{"formula": "cubic CdF2", "case": "same cell size and shape as CaF2", "measured": "unstrained CdF2 (Fm-3m): smallest direct gap 8.4 eV", "xc": "GW (G0W0 from PBEsol)", "theoretical smallest direct gap [eV]": 6.080}
{"formula": "CdO", "sg": "Fm-3m, no. 225", "case": "under uniaxial strain of +2.4% in the [111] direction", "measured": "unstrained CdO (Fm-3m): volume 12.95 Å³/atom (diffraction)", "xc": "PET-MAD-S 1.6 (machine-learned potential)", "volume [Å³/atom]": 13.1}